Simulation summary

We ran r2SCAN on CrMn2CuN [P-4m2] and found that its mean Bader atomic volume of chromium is 11.5 Å3, its mean Bader atomic volume of manganese is 11.6 Å3, its mean Bader atomic volume of copper is 16.5 Å3 and its mean Bader atomic volume of nitrogen is 9.5 Å3. When electrons in rhombohedral Bi2Se3 [R-3m] is calculated with r2SCAN + SOC (remark: The undoped crystal's own electrons and holes change the coefficient by 10 μV/K or more up to 10¹⁸ per cm³ at 300 K, up to 10¹⁹ at 600 K and up to 10¹⁹ at 900 K, and the second set's often at heavier doping and lower temperature too. Those values hang on the gap, and on giving electrons and holes the same relaxation time. r2SCAN usually makes a gap too narrow. HSE06 gives these bands a gap of 0.09 eV), the Seebeck coefficient at 900 K and a carrier concentration of 1e+20 cm⁻³ is -117 uV/K. When CaMg9Zn3 [C2/m] is calculated with r2SCAN, the interband imaginary permittivity ε″ at 3 eV is 5.7 and the interband imaginary permittivity ε″ at 5 eV is 1.5. We ran TPSS on Cu2CdGeSe3Te [Cm] (remark: doubtful: it includes the strain energy of another functional's geometry) and found that its ΔE_f is -0.24 eV atom⁻¹. When C16H19BrN2O2 [P21] is calculated with r2SCAN+rVV10, the a-axis electron effective mass is 1.7 m_e and the electron effective mass along b is 39 m_e. When MgWO4 (P2/c) is measured, the band gap is 4.06 eV (wolframite, monoclinic) and the band gap is 4.06 eV (wolframite, direct, optical absorption). When wolframite-type magnesium wolframate [P2/c] is calculated with HSE06, the calculated minimum direct band gap is 4.94 eV and the calculated band gap with SOC is 4.86 eV. We ran r2SCAN on Mn2Ga6P [Cmm2] and found that its ΔE_f is -0.19 eV atom⁻¹. We ran r2SCAN+U on Mn3Ta2O8 [I41/a] and found that its average Bader charge of Mn is 1.55 e, its average Bader charge of Ta is 3.02 e and its average Bader charge of O is -1.34 e. When Pd6PtZn2 [P42/mnm] is calculated with r2SCAN, the distance between the nearest palladium and platinum atoms is 2.71 Å and the distance between the nearest palladium and zinc atoms is 2.71 Å. When MnSn4Se5 [I4] is calculated with r2SCAN+rVV10, the zz component of the Mn electric-field-gradient tensor in its principal axis system is 2.69 ×10²¹ V/m², the asymmetry parameter of the electric field gradient at Mn is 0.00, the magnitude of the Mn quadrupole coupling constant is 21.5 MHz, the highest pure quadrupole resonance frequency of manganese is 6.44 MHz, the zz component of the Sn electric-field-gradient tensor in its principal axis system is -1.87 ×10²¹ V/m² and the asymmetry parameter of the electric field gradient at Sn is 0.71. We ran OFR2 on TiNbPt6 [P4/mmm] and found that its cell volume per atom is 15.2 Å³/atom. We ran r2SCAN+rVV10 on CaGeN2 (110) on a Si (110) substrate, lattice match 2 and found that its work of separation is 1.98 J/m², its shortest interatomic distance across the interface is 1.72 Å and its interface dipole is -1.60 eV. When Ba3ScAl2O8 [C2/m] is calculated with r2SCAN, the electron effective mass for density of states calculations is 2.4 m_e, the effective density of states in the conduction band at 300 K is 9.4e+19 per cm³, the energy distance to the next-lowest conduction band with the same spin orientation is 4.20 eV, the separation between E_c↑ and E_c↓ is 3.56 eV, the hole mass is 2.7 m_e and the density of states effective mass of holes is 5.3 m_e. When electrons in TiSn7O16 [Immm] is calculated with HSE06 + SOC, the (S²σ/τ)_max at T = 300 K subject to abs(S) ≥ 100 μV/K is 2.1 ×10¹⁰ W/(m K² s) and the (S²σ/τ)_max at T = 600 K subject to abs(S) ≥ 100 μV/K is 7.1 ×10¹⁰ W/(m K² s). When GaAl2PAs2 [I-4m2] is calculated with r2SCAN, the calculated electronic band gap is 1.73 eV. We ran r2SCAN on Cu on Zn's site next to S on O's site in wurtzite ZnO [P63mc] (remark: Cu_Zn–S_O can rearrange into a lower defect) and found that its binding energy E_b for Cu(Zn)• + S(O)× -> (Cu(Zn)–S(O))• (isolated defects minus complex) is 0.44 eV and its binding energy E_b for Cu(Zn)× + S(O)× -> (Cu(Zn)–S(O))× (isolated defects minus complex) is 0.34 eV.